Simulation summary

Pt, at 5 GPa / PET-OMAD-S (machine-learned potential) / mean linear expansion coefficient α at 300 K: 8.802 10⁻⁶/K / Grüneisen γ(300 K): 2.838 / isobaric heat capacity at 300 K: 24.64 J/(mol K) / standard entropy at 298.15 K: 39.30 J/(mol K) [experiment: Pt (Fm-3m) at ambient pressure: heat capacity 25.9 J/(mol K) (historical 1819 measurement), standard entropy 41.6 J/(mol K) (298.15 K, evaluated compilation); Pt (fcc, Fm-3m) at ambient pressure: linear thermal expansion coefficient 8.8 10⁻⁶/K (298 K), Grüneisen parameter 2.54]
CsCl-type IrGa (space group #221) / PET-OMAD-S (machine-learned potential) / mean linear expansion coefficient α at 300 K: 10.50 10⁻⁶/K / Grüneisen γ(300 K): 2.418 / isobaric heat capacity at 300 K: 48.70 J/(mol K) / standard entropy at 298.15 K: 72.00 J/(mol K)
B2 CoAl (space group Pm-3m) / PET-OMAD-S (machine-learned potential) / mean linear expansion coefficient α at 300 K: 9.581 10⁻⁶/K / Grüneisen γ(300 K): 1.634 / isobaric heat capacity at 300 K: 43.46 J/(mol K) / standard entropy at 298.15 K: 41.66 J/(mol K) [experiment: standard entropy 54.4 J/(mol K) (cubic, 298 K)]
ZnTe (space group F-43m) / PET-OMAD-S (machine-learned potential) / mean linear expansion coefficient α at 300 K: 8.358 10⁻⁶/K / Grüneisen γ(300 K): 0.864 / isobaric heat capacity at 300 K: 48.36 J/(mol K) / standard entropy at 298.15 K: 81.62 J/(mol K) [experiment: linear thermal expansion coefficient 8.4 10⁻⁶/K (cubic, single crystal), Grüneisen parameter 0.07 (zincblende, low-temperature limit, from thermal expansion), heat capacity 51 J/(mol K) (cubic, 300 K), standard entropy 77.8 J/(mol K) (zincblende, 298 K)]
zinc-blende ZnSe (space group F-43m) / DFT (PBEsol) / mean linear expansion coefficient α at 300 K: 7.028 10⁻⁶/K / Grüneisen γ(300 K): 0.787 / isobaric heat capacity at 300 K: 47.52 J/(mol K) / standard entropy at 298.15 K: 72.50 J/(mol K) [experiment: linear thermal expansion coefficient 7 10⁻⁶/K (300 K), Grüneisen parameter 0 (zincblende, low-temperature limit, from thermal expansion), heat capacity 49 J/(mol K) (polycrystal, CVD), standard entropy 16.8 cal/(mol K) (298 K)]
monoclinic ordered Mg3Sb0.5As1.5 (space group #8) / PET-OMAD-S (machine-learned potential) / mean linear expansion coefficient α at 300 K: 21.75 10⁻⁶/K / Grüneisen γ(300 K): 1.809 / isobaric heat capacity at 300 K: 120.80 J/(mol K) / standard entropy at 298.15 K: 170.35 J/(mol K)
antifluorite Mg2Si / DFT (PBEsol) / mean linear expansion coefficient α at 300 K: 13.98 10⁻⁶/K / Grüneisen γ(300 K): 1.346 / isobaric heat capacity at 300 K: 68.55 J/(mol K) / standard entropy at 298.15 K: 76.20 J/(mol K) [experiment: linear thermal expansion coefficient 14.8 10⁻⁶/K (CaF2 type), Grüneisen parameter 1.32 (high-temperature value, thermal expansion), heat capacity 67.86 J/(mol K) (C1 type, 298 K), standard entropy 81.6 J/(mol K) (298 K)]
cubic Zr3NbC4 (space group #221) / DFT (PBEsol) / mean linear expansion coefficient α at 300 K: 6.113 10⁻⁶/K / Grüneisen γ(300 K): 1.839 / isobaric heat capacity at 300 K: 152.64 J/(mol K) / standard entropy at 298.15 K: 136.32 J/(mol K)
θ-Al2Cu (space group #140) / DFT (PBEsol) / mean linear expansion coefficient α at 300 K: 14.80 10⁻⁶/K / α⊥c(300 K): 12.17 10⁻⁶/K / linear thermal expansion coefficient parallel to the c axis at 300 K: 20.04 10⁻⁶/K / Grüneisen γ(300 K): 1.824 / isobaric heat capacity at 300 K: 70.92 J/(mol K) / standard entropy at 298.15 K: 84.42 J/(mol K) [experiment: linear thermal expansion coefficient 16.1 10⁻⁶/K, heat capacity 73.56 J/(mol K) (290 to 373 K, mean over 17-100 C)]
KF (space group Fm-3m) / DFT-LDA / mean linear expansion coefficient α at 300 K: 25.43 10⁻⁶/K / Grüneisen γ(300 K): 1.515 / isobaric heat capacity at 300 K: 48.24 J/(mol K) / standard entropy at 298.15 K: 61.92 J/(mol K) [experiment: linear thermal expansion coefficient 30 10⁻⁶/K, Grüneisen parameter 1.45 (298.15 K, thermodynamic), heat capacity 50.3 J/(mol K) (cubic), standard entropy 66.6 J/(mol K) (298 K)]
cubic KH (space group #225) / DFT (PBEsol) (remark: doubtful) / mean linear expansion coefficient α at 300 K: 36.35 10⁻⁶/K / Grüneisen γ(300 K): 1.136 / isobaric heat capacity at 300 K: 39.18 J/(mol K) / standard entropy at 298.15 K: 50.46 J/(mol K) [experiment: linear thermal expansion coefficient 39 10⁻⁶/K (293 to 673 K), heat capacity 37.91 J/(mol K) (B1, 298 K)]
ScAu (space group Pm-3m) / DFT (PBEsol) / mean linear expansion coefficient α at 300 K: 13.88 10⁻⁶/K / Grüneisen γ(300 K): 2.258 / isobaric heat capacity at 300 K: 50.56 J/(mol K) / standard entropy at 298.15 K: 93.84 J/(mol K)
zinc blende BAs / DFT (PBEsol) / mean linear expansion coefficient α at 300 K: 3.923 10⁻⁶/K / Grüneisen γ(300 K): 0.797 / isobaric heat capacity at 300 K: 34.36 J/(mol K) / standard entropy at 298.15 K: 31.66 J/(mol K) [experiment: linear thermal expansion coefficient 4.2 10⁻⁶/K (298 K, X-ray diffraction), Grüneisen parameter 0.82 (cubic), heat capacity 34.99 J/(mol K) (298 K), standard entropy 31.5 J/(mol K) (298 K)]
Al2AsP (space group P-4m2) / DFT-LDA / mean linear expansion coefficient α at 300 K: 3.363 10⁻⁶/K / Grüneisen γ(300 K): 0.500 / isobaric heat capacity at 300 K: 85.24 J/(mol K) / standard entropy at 298.15 K: 96.28 J/(mol K)
tetragonal YScP2O8 (space group #119) / PET-OMAD-S (machine-learned potential) / mean linear expansion coefficient α at 300 K: 5.672 10⁻⁶/K / α⊥c(300 K): 4.999 10⁻⁶/K / linear thermal expansion coefficient parallel to the c axis at 300 K: 7.018 10⁻⁶/K / Grüneisen γ(300 K): 0.975 / isobaric heat capacity at 300 K: 201.2 J/(mol K) / standard entropy at 298.15 K: 182.8 J/(mol K)
Ti2AlB6 (space group R-3m) / PET-OMAD-S (machine-learned potential) / mean linear expansion coefficient α at 300 K: 6.758 10⁻⁶/K / Grüneisen γ(300 K): 1.524 / isobaric heat capacity at 300 K: 137.25 J/(mol K) / standard entropy at 298.15 K: 93.42 J/(mol K)